Calculated properties

Compound; Symmetry; experiment; Method; Atomic volume [A^3/atom]
LaAsTe; Pnma; volume = 28.05 Å³/atom (153 K, diffraction); r2SCAN+D4; 29
SrIn2Sn6; Cmmm; -; r2SCAN; 28
Pt3InSn5; Imm2; -; BEEF-vdW; 24
YTaGe; P4/nmm; -; r2SCAN; 21
Ga2S2Te; I41md; -; PET-OMAD-S (machine-learned potential); 25
IrNiGe2; Pmc21; -; PET-OMat-S (machine-learned potential); 15
Cu9O2(SeO3)4Cl6; P1; Cu9O2(SeO3)4Cl6 (C2/m): volume = 16.08 Å³/atom (diffraction); r2SCAN+U; 16
SrGa2S4; Fddd; -; vdW-DF-cx; 23